Measured properties

- Mn2InSbO6 (alloy, R3, hexagonal axes, Z = 3, laboratory powder X-ray diffraction): volume of the unit cell (lab-measured) 356 Å³